DFT results

At the DFT-r2SCAN level, Ag2MgF4 (Cmmm) shows an atomic volume of 13 Å³/atom. According to DFT-r2SCAN, Fe13Co3 (P4/mmm) has an atomic volume of 12 Å³/atom. According to PET-OMat-S (machine-learned potential), InAl11O17 (P63/mmc) (biaxial ε∥ = +2%, (10-10) plane) has an atomic volume of 11 Å³/atom. At the r2SCANh level, magnesium thioaluminate (Pna21) shows an atomic volume of 22 Å³/atom. Experimentally, MgAl2S4 (Pnma) has a volume of 19.10 Å³/atom (diffraction). According to rVV10, LuSbI6 (C2) has an atomic volume of 41 Å³/atom. At the PET-OMat-S (machine-learned potential) level, CuGe4Se3Te2 (I4mm) (P = 4 GPa) shows an atomic volume of 22 Å³/atom. According to DFT-r2SCAN, Mg24Pt16Zn9 (R3m) has an atomic volume of 17 Å³/atom. At the DFT-r2SCAN level, Pd4CuIn3 (P4/mmm) shows an atomic volume of 16 Å³/atom. At the r2SCAN+U level, spinel MnFe2O4 (Fd-3m) shows an atomic volume of 11 Å³/atom. Measurements on it find a volume of 10.96 Å³/atom (diffraction). At the DFT-r2SCAN level, BaUSi2O8 (Cmcm) shows an atomic volume of 15 Å³/atom. At the r2SCAN+rVV10 level, a random solid solution of In0.75Ga0.25Se (P63/mmc) shows an atomic volume of 28 Å³/atom. At the PET-OMat-S (machine-learned potential) level, Sr2Zn2InGa5 (C2) shows an atomic volume of 22 Å³/atom. According to MACE-MPA-0 (machine-learned potential), KNaZn3O4 (Cm) (biaxial ε∥ = +0.75%, (001) plane) has an atomic volume of 14 Å³/atom. According to DFT-PBEsol, KRbLaAsSe4 (P2/m) has an atomic volume of 30 Å³/atom. At the r2SCAN+U level, WP2O7 (P21) shows an atomic volume of 14 Å³/atom. In the lab, WP2O7 (Pa-3) shows a volume of 12.56 Å³/atom (diffraction). According to WC, Sc2C3N6 (C2/m) has an atomic volume of 11 Å³/atom.